First-principles data

1. hexagonal close-packed magnesium: DFT-PBEsol volume 23 Å³/atom; vs measured: volume = 23.79 Å³/atom (diffraction)